Simulation summary

1. intermetallic LiAu₃Ga₃ (space group R3m): r²SCAN volume per atom 17 Å³ per atom
2. palladium telluride Pd₅Te₂ (space group C2/c): r²SCAN volume per atom 18 Å³ per atom
3. cesium bismuth copper sulfide CsBi₂CuS₄ (space group Cmc2₁): r2SCANh volume per atom 27 Å³ per atom; vs measured: volume 26.35 Å³/atom (diffraction)
4. Cu2ZnSnS4 (space group P-42m): r²SCAN volume per atom 20 Å³ per atom; vs measured: Cu2ZnSnS4 (I-4): volume 20.02 Å³/atom (293 K, diffraction)